Laboratory data

Experiment gives Ba5Ge3 (P4/ncc, 32 atoms per cell, 298 K, diffraction) a unit-cell volume of 1201 Å³.
Experiment gives Pb (Fm-3m, 4 atoms per cell, 298 K, bulk) a unit-cell volume of 121.3 Å³.
Experiment gives BaGdFe2O5 (Pmma, 18 atoms per cell, diffraction) a unit-cell volume of 235.8 Å³.
Experiment gives K4MnCl6 (R-3c, hexagonal axes, 66 atoms per cell) a unit-cell volume of 1822 Å³.
Experiment gives Ce(CuGe)2 (I4/mmm, Z = 2, X-ray powder diffraction) a unit-cell volume of 177.4 Å³.
Experiments find that Li2ThN2 (P-3, 15 atoms per cell, diffraction) has a unit-cell volume of 196.6 Å³.
Experiment gives BaF2 (fluorite, Fm-3m, 12 atoms per cell, 298 K) a unit-cell volume of 237.9 Å³.
Experiments find that K2PdCl4 (P4/mmm, Z = 1, single crystal, X-ray diffraction) has a unit-cell volume of 205.8 Å³.
Experiments find that PrCd (B2 (CsCl type), Pm-3m, 2 atoms per cell) has a unit-cell volume of 55.74 Å³.
Experiments find that Pt2HgSe3 (jacutingaite, P-3m1, 12 atoms per cell, powder X-ray diffraction) has a unit-cell volume of 247.6 Å³.
Experiment gives ZnC6O6N2H6 (P-1, Z = 1, 293 K, diffraction) a unit-cell volume of 203.9 Å³.
Experiment gives Ga2Au7 (P-62m, 27 atoms per cell, diffraction) a unit-cell volume of 452.1 Å³.
Experiments find that CaMnSi (P4/nmm, Z = 2, diffraction) has a unit-cell volume of 124.9 Å³.
Experiments find that FeRh (B2, Pm-3m, Z = 1) has a unit-cell volume of 26.73 Å³.
Experiment gives LuMnSi (Pnma, Z = 4, diffraction) a unit-cell volume of 211.8 Å³.
Experiment gives BeH2O2 (P212121, Z = 4, diffraction) a unit-cell volume of 147.5 Å³.